crystal & symmetry & system & method & result & observed \\
\hline
TiB3N4 & Pm & - & PBEsol+DMFT & maximum PM-phase persistent d-shell moment 0.215 Bohr magnetons; maximum short-time (τ = 0) d-shell moment 1.425 Bohr magnetons; QP mass enhancement 1.277 & - \\
L12 ZrIr3 & Pm-3m & (100) surface, ending in ZrIr over 2 Ir and, on the other side, ending in 2 Ir over ZrIr & DFT (r2SCAN) & surface energy averaged over both terminations 3.09 J/m²; mean tensile surface stress τ (in-plane average) 2.8 N/m & - \\
MoSe$_2$(0001) grown on PbSe(111) & - & - & r2SCAN+rVV10 with HSE06 band edges & hole barrier from the film into the substrate -1.09 eV & - \\
ScZr$_2$MgN & P4/mmm, no. 123 & +1.6% (001) biaxial strain & DFT (r2SCAN) & lowest optical phonon frequency at Γ (imaginary shown as negative) 178.8 cm^-1 & - \\
Pd$_2$Ni$_2$Zn$_3$ & R$\bar{3}$m, no. 166 & (001) facet, 12.0 Å thick film & hybrid DFT (HSE06) & workfunction 4.63 eV & - \\
BaRh2In2 & P4/nmm & - & DFT (r2SCAN) & mean atoms-in-molecules (AIM) basin volume for Ba 25.8 Å^3; mean atoms-in-molecules (AIM) basin volume for Rh 24.7 Å^3; mean atoms-in-molecules (AIM) basin volume for In 21.5 Å^3 & - \\
ZnWO$_4$(110) grown on Sr$_3$SiO(100) & - & - & r2SCAN+rVV10 with HSE06 band edges & hole barrier from the film into the substrate -4.33 eV; electron barrier from the substrate into the film -0.67 eV & - \\
ordered YAs$_{0.2}$P$_{0.8}$ & Immm, no. 71 & - & DFT (r2SCAN) & imaginary part of the interband dielectric function at 0.5 eV 0.51; imaginary part of the interband dielectric function at 0.75 eV 0.75; imaginary part of the interband dielectric function at 1 eV 7.2; imaginary part of the interband dielectric function at 1.25 eV 10; imaginary part of the interband dielectric function at 1.5 eV 11; imaginary part of the interband dielectric function at 2 eV 10 & - \\
LuBi$_2$O$_4$I & P4/mmm, no. 123 & - & r2SCAN shifted to the HSE06 gap + spin-orbit coupling & n$_o$(589 nm) 2.82; n$_c$(589 nm) 2.62 & - \\
CsMgBeI5 & P1 & - & PET-MAD-S 1.6 (machine-learned potential) & E$_{form}$ -1.31 eV atom⁻¹ & - \\
LiF & - & - & hybrid DFT (HSE06) & theoretical energy band gap 11.79 eV & band gap 14.2 eV \\
Zr10IrSb5 & I422 & - & DFT (r2SCAN) & B$_0$ 124 GPa & - \\
SrAg$_2$ZnIn & Imm2, no. 44 & - & DFT (r2SCAN) & C11 70.5 GPa; C12 42.0 GPa; C13 52.5 GPa; C22 67.9 GPa; C23 54.1 GPa; C33 75.2 GPa & - \\
ordered In$_{0.25}$Al$_{0.75}$P & Amm2, no. 38 & +1% (100) biaxial strain & MACE-MPA-0 (machine-learned potential) & total energy per atom referenced to zero strain 2.407 meV per atom; average in-plane normal stress (+ tensile, − compressive) 1.737 GPa & - \\
RaHAt & P4/nmm, no. 129 & - & r2SCAN shifted to the HSE06 gap + spin-orbit coupling & n$_o$(589 nm) 2.25; n$_c$(589 nm) 2.27 & - \\
AuCuBr$_6$ & P3, no. 143 & - & DFT (PBEsol) & E$_{form}$ -0.23 eV atom⁻¹ & - \\